## Cr2NiRbO8 in P-3
r2SCAN+U results
CBM effective mass: 9.90 mₑ

## ordered AlP0.5As0.5 in Pmn2_1
mBJ results
remark: doubtful
CBM effective mass: 0.35 mₑ

## Cd5B3O9Cl in Cm
r²SCAN results
CBM effective mass: 0.38 mₑ

## ZnGaInO4 in R3m, (10-10) in-plane biaxial strain of +1.5%
r²SCAN results
CBM effective mass: 0.22 mₑ
experimental value: unstrained ZnGaInO4 (R-3m): electron mass = 0.2 m_e (Seebeck coefficient against carrier density)

## La3NSe3 in C2/m
r2SCAN+rVV10 results
CBM effective mass: 1.50 mₑ

## PbCdF4 in P4/mmm
LDA+U results
CBM effective mass: 0.46 mₑ

## CsNbO8P2 in P2_1/c
r²SCAN results
CBM effective mass: 7.10 mₑ

## Mg2Ge2PSbAs2 in C2
r²SCAN results
CBM effective mass: 0.13 mₑ